Simulation summary

MACE-MPA-0 (machine-learned potential) predicts that AuIn [Pm-3m] (remark: without LO-TO splitting) has a maximum zone-center phonon frequency (no LO-TO splitting) of 74 cm^-1.
r2SCAN+rVV10 gives AgMg2InTe4 [I-42m] (remark: without LO-TO splitting) a maximum zone-center phonon frequency (no LO-TO splitting) of 258 cm^-1.
r2SCAN+U predicts that CrO6SbSn [P42nm] (remark: without LO-TO splitting) has a maximum zone-center phonon frequency (no LO-TO splitting) of 782 cm^-1.
rVV10 gives tin sulfide (SnS2) [P21/c] (remark: without LO-TO splitting) a maximum zone-center phonon frequency (no LO-TO splitting) of 361 cm^-1. Experiment gives SnS2 (P-3m1) a highest zone-centre phonon of 339 cm⁻¹ (single crystal, room-temperature far-infrared reflectivity).
DFT-PBEsol gives Hg8S6SeTe [R3m] (remark: without LO-TO splitting) a maximum zone-center phonon frequency (no LO-TO splitting) of 278 cm^-1.
DFT-PBEsol predicts that gallium aluminum antimonide (GaAlSb2) [Pmm2] (remark: without LO-TO splitting) has a maximum zone-center phonon frequency (no LO-TO splitting) of 323 cm^-1.
DFT (r2SCAN) gives beryllium mercury telluride (Be3HgTe4) [P-43m] (remark: without LO-TO splitting) a maximum zone-center phonon frequency (no LO-TO splitting) of 466 cm^-1.
DFT-PBEsol gives strontium palladium aluminum germanide (Sr3PdAl3Ge2) [P-62m] (remark: without LO-TO splitting) a maximum zone-center phonon frequency (no LO-TO splitting) of 290 cm^-1.
DFT (LDA) gives Na2SrSbF [P4/mmm] (remark: without LO-TO splitting) a maximum zone-center phonon frequency (no LO-TO splitting) of 258 cm^-1.
DFT (LDA) gives AlB2-type B2Nb (remark: without LO-TO splitting) a maximum zone-center phonon frequency (no LO-TO splitting) of 815 cm^-1.
DFT-PBEsol predicts that silver nickel telluride (AgNiTe2) [R-3m] (remark: without LO-TO splitting) has a maximum zone-center phonon frequency (no LO-TO splitting) of 199 cm^-1.
DFT-PBEsol gives In5NP4 [R3m] (remark: without LO-TO splitting) a maximum zone-center phonon frequency (no LO-TO splitting) of 492 cm^-1.
DFT (r2SCAN) predicts that silver copper fluoride (Ag3CuF7) [Cm] (remark: without LO-TO splitting) has a maximum zone-center phonon frequency (no LO-TO splitting) of 462 cm^-1.
hybrid DFT (HSE06) gives calcium molybdenum oxide (CaMo2O7) [P21] (remark: without LO-TO splitting) a maximum zone-center phonon frequency (no LO-TO splitting) of 1041 cm^-1.
DFT-PBEsol gives indium thallium aluminum antimonide (In2TlAl2Sb5) [Imm2] (at 6 GPa) (remark: without LO-TO splitting) a maximum zone-center phonon frequency (no LO-TO splitting) of 346 cm^-1.
DFT (r2SCAN) predicts that As3In4Sb [R3m] (remark: without LO-TO splitting) has a maximum zone-center phonon frequency (no LO-TO splitting) of 219 cm^-1.
DFT-PBEsol predicts that beryllium mercury telluride (BeHg3Te4) [I-42m] (remark: without LO-TO splitting) has a maximum zone-center phonon frequency (no LO-TO splitting) of 428 cm^-1.
DFT-PBEsol gives ZrMoSi [Fmmm] (remark: without LO-TO splitting) a maximum zone-center phonon frequency (no LO-TO splitting) of 433 cm^-1.
PET-MAD-S 1.6 (machine-learned potential) gives lanthanum aluminum germanide (LaAlGe2) [P-3m1] (remark: without LO-TO splitting) a maximum zone-center phonon frequency (no LO-TO splitting) of 284 cm^-1.
DFT (r2SCAN) predicts that HoN [Fm-3m] (remark: without LO-TO splitting) has a maximum zone-center phonon frequency (no LO-TO splitting) of 171 cm^-1.
DFT-PBEsol gives Al2As3B [Imm2] (+2.25% shear deformation between [001] and [100]) (remark: without LO-TO splitting) a maximum zone-center phonon frequency (no LO-TO splitting) of 598 cm^-1.
DFT (r2SCAN) predicts that CaNO2Ta [Pmc21] (remark: without LO-TO splitting) has a maximum zone-center phonon frequency (no LO-TO splitting) of 972 cm^-1.
DFT-PBEsol predicts that MgCuPdAu intermetallic [Pmmm] (remark: without LO-TO splitting) has a maximum zone-center phonon frequency (no LO-TO splitting) of 290 cm^-1.
DFT (r2SCAN) predicts that KNaBa2Br6 [R3] (remark: without LO-TO splitting) has a maximum zone-center phonon frequency (no LO-TO splitting) of 135 cm^-1.